r2SCAN+U+rVV10 run on MoN2F5 in Immm finished: principal EFG component Vzz at the Mo site = -20.7 ×10²¹ V/m², (Vxx − Vyy)/Vzz at the Mo site = 0.73, magnitude of the Mo quadrupole coupling constant = 11.0 MHz, highest-frequency Mo NQR line = 3.05 MHz, principal EFG component Vzz at the N site = -11.4 ×10²¹ V/m², (Vxx − Vyy)/Vzz at the N site = 0.01
Boltzmann equation in PET-OMat, on a structure that the potential relaxed and DFT didn't run on Mg2NiO3 in No. 71, temperature: 300, grain: 20 finished: off-diagonal share of the lattice thermal conductivity at room temperature in an MLIP-based BTE calculation = 2.03 %, 4-phonon scattering normalised by total scattering for heat-transporting modes at room temperature (phonon Boltzmann equation, MLFF) = 7.0 %, MFP below which phonons contribute 50% of κ_lat at room temperature (ML potential, BTE) = 112.8 nm, lattice contribution to the a-axis thermal conductivity at room temperature (MLFF + BTE) = 26.65 W/(m·K), κph,b (300 K, MLIP + BTE) = 22.55 W/(m·K), lattice thermal conductivity along [001] at room temperature obtained by solving the BTE with MLIP force constants = 25.25 W/(m·K)
r2SCAN with the coupling to phonons run on TiNbB4 in P6/mmm, spin-orbit: if heavy finished: electronic heat capacity coefficient calculated with r2SCAN, after any correction for spin-orbit interaction = 4.34 mJ/(mol K²)
r2SCAN run on In5Ga3P4As4 in No. 160, neutral phosphorus vacancy defect (Vac_{P}) (site 1 of 4), 48-atom simulation cell (remark: doubtful) finished: total spin magnetic moment of the cell = 0.976 μ_B
r2SCAN+rVV10 with HSE06 band edges run on Sr5SeS4 in No. 12, substitutional lithium on the strontium site (Li_{Sr}), 4i position, fractional coordinates 0.4, 0, 0.6 finished: zero-phonon energy for electron capture at a centre of charge 0 = 2.62 eV, Franck–Condon shift for electron capture at charge 0 = 0.53 eV, average phonon energy for electron capture in charge state 0 = 21 meV, Huang–Rhys factor S (lower bound, electron capture, q = 0) = 25.1, classical ΔEb for nonradiative electron capture at charge 0 = 2.05 eV, peak photon energy emitted if electron capture by the 0 charge state is radiative = 2.09 eV
r2SCAN with HSE06 band edges run on Bi6MgO8(SO4)2 in No. 5, substitutional tin on the bismuth site (Sn_{Bi}), Wyckoff position 4c at (0.15, 0.51, 0.65) finished: donor level (0/+) above Ev = 1.39 eV, donor level (0/+) below Ec = 2.92 eV, acceptor level (-/0) above Ev = 2.00 eV, acceptor level (-/0) below Ec = 2.30 eV
r2SCAN shifted to the HSE06 gap with spin–orbit coupling run on Zr2AtBr5 in No. 38 finished: calculated absorption threshold measured from the band-gap energy = 0.22 eV, photon energy hν at the 10 per micron onset of direct absorption = 1.16 eV, ideal solar cell efficiency for a 0.5 μm thick absorber with direct absorption only = 21.7 %
r2SCAN+U run on GeMoO4 in No. 18, (010) facet finished: surface energy per unit area = 1.36 J m⁻²
r2SCAN run on verneite (Na2Ca3Al2F14) finished: average Na vibrational frequency ωav = 169 cm⁻¹, average Ca vibrational frequency ωav = 231 cm⁻¹, average Al vibrational frequency ωav = 470 cm⁻¹, average F vibrational frequency ωav = 307 cm⁻¹
PBEsol+SOC run on full-Heusler Co2FeAl, [001] axis strained by -3.6%, remaining dimensions unchanged finished: density of states N(E) averaged over approximately EF ± 0.2 eV = 0.338 states/eV per atom, maximum spin magnetic moment on a single atom = 2.661 μ_B, maximum absolute m_orb over all atomic sites = 0.050 μ_B; vs observed: CoFe0.5Al0.5 (Pm-3m): ordered moment = 2.68 μB (film, 10 nm, for Fe, 300 K, XMCD sum rules)
r2SCAN run on MgBeZnSe3 in No. 156 finished: volume per atom = 22.0 Å³ per atom
r2SCAN+rVV10 run on IrPdBi6 in No. 148 finished: ε2 at 0.5 eV excluding the intraband (Drude) term = 116, ε2 at 0.75 eV excluding the intraband (Drude) term = 92, ε2 at 1 eV excluding the intraband (Drude) term = 72, ε2 at 1.25 eV excluding the intraband (Drude) term = 49, ε2 at 1.5 eV excluding the intraband (Drude) term = 41, ε2 at 2 eV excluding the intraband (Drude) term = 23
r2SCAN+rVV10 run on non-crystalline Al0.66Ta0.21Hf0.13O1.775 (remark: a learned potential made the glass) finished: high-frequency dielectric constant ε∞ = 3.47, static dielectric constant = 12.4
r2SCAN run on SrRuN3 in P2/m finished: principal EFG component Vzz at the Sr site = 4.13 ×10²¹ V/m², (Vxx − Vyy)/Vzz at the Sr site = 0.59, magnitude of the Sr quadrupole coupling constant = 30.5 MHz, highest-frequency Sr NQR line = 4.93 MHz, principal EFG component Vzz at the Ru site = -10.5 ×10²¹ V/m², (Vxx − Vyy)/Vzz at the Ru site = 0.67
G0W0@r2SCAN, plus r2SCAN's shift by spin-orbit coupling run on caesium antimony iodide (Cs3Sb2I9) in No. 164, geometry: r2SCAN-rVV10 finished: calculated smallest direct gap = 2.26 eV
r2SCAN+rVV10 run on In(101) on pseudobrookite-structured Ta3N5(110) (remark: this method failed its lab check) finished: ideal work of separation = 0.89 J m⁻², work of adhesion (capped at twice the metal surface energy) = 0.89 J m⁻², contact angle θ = 43 deg
r2SCAN+U run on MgSnVF6 in No. 163 finished: ΔE_hull = 86 meV/atom, calculated density = 4.03 g/cc, formation energy with SOC = -3.015 eV/atom
HSE06 run on Rb2Po in No. 225 finished: calculated smallest direct gap = 2.37 eV, calculated band-gap energy (incl. SOC) = 1.57 eV, calculated direct gap Eg,dir with spin-orbit coupling included = 1.76 eV
r2SCAN with HSE06 band edges run on MgGa2SiN4 in No. 121, substitutional zinc on the gallium site (Zn_{Ga}) (remark: further charges may be stable) finished: acceptor level (-/0) above Ev = 0.96 eV, acceptor level (-/0) below Ec = 3.24 eV
HSE06 run on Ca2Nb2O7 in P21, (001) surface, ending in CaO over O, from the bulk band edges finished: surface IP = 7.33 eV
r2SCAN run on Ba2Zn6Si3 in No. 189 finished: elastic constant C11 = 95.0 GPa, elastic constant C12 = 43.0 GPa, elastic constant C13 = 31.8 GPa, elastic constant C33 = 122 GPa, elastic constant C44 = 43.2 GPa
r2SCAN+rVV10 run on Ba3YScS6 in No. 167, (12-32) facet, YS (out of Y2S3) termination above S, from the bulk band edges finished: CBM depth below vacuum = 2.64 eV
HSE06 with spin–orbit coupling run on La3YZr4O14 in No. 166, mobile holes (h⁺) finished: absolute Seebeck coefficient S(T = 300 K) at doping level N = 1e+18 cm⁻³ = 723 uV/K, absolute Seebeck coefficient S(T = 300 K) at doping level N = 1e+19 cm⁻³ = 525 uV/K, absolute Seebeck coefficient S(T = 300 K) at doping level N = 1e+20 cm⁻³ = 330 uV/K, absolute Seebeck coefficient S(T = 300 K) at doping level N = 1e+21 cm⁻³ = 146 uV/K
r2SCAN+U+rVV10 run on Tl2VBr4Cl2 in C2/m finished: conduction-band effective mass = 6.30 m0
r2SCAN+rVV10 run on arsenious oxide (As2O3) in No. 4, (001) facet, As termination above O, AsO and O finished: mean tensile surface stress averaged over in-plane directions = 0.0 N/m
r2SCAN+U run on BaV10O15 in No. 64 finished: magnetic moment per atom = 0.00 Bohr magnetons per atom
r2SCAN+U run on CrSnVO6 in No. 102 finished: principal EFG component Vzz at the Cr site = -0.82 ×10²¹ V/m², (Vxx − Vyy)/Vzz at the Cr site = 0.62, magnitude of the Cr quadrupole coupling constant = 2.99 MHz, highest-frequency Cr NQR line = 1.59 MHz, principal EFG component Vzz at the Sn site = -3.78 ×10²¹ V/m², (Vxx − Vyy)/Vzz at the Sn site = 0.30
PBEsol run on Ca3Pd8Au in R3m, Cu substituting for Au, 1 in 4 finished: ΔE_sub = 0.84 eV
rVV10 run on Ru2RhCo4Ni in P4/mmm finished: density of states N(E) averaged over approximately EF ± 0.2 eV = 1.528 states/eV per atom, spin polarisation in the vicinity of the Fermi level = -12.16 %, maximum spin magnetic moment on a single atom = 1.067 μ_B
r2SCAN+rVV10 run on Sr3AlSb3 in No. 62 finished: volume per atom = 33.3 Å³ per atom
r2SCAN run on NbPd4Au in No. 12 finished: Nb 4d projected DOS at the Fermi level (states/eV per Nb atom) = 1.89, Pd 4d projected DOS at the Fermi level (states/eV per Pd atom) = 0.40, Au 5d projected DOS at the Fermi level (states/eV per Au atom) = 0.25
r2SCAN run on TlAlMo2O8 in P-3m1 finished: conduction-band effective mass = 4.60 m0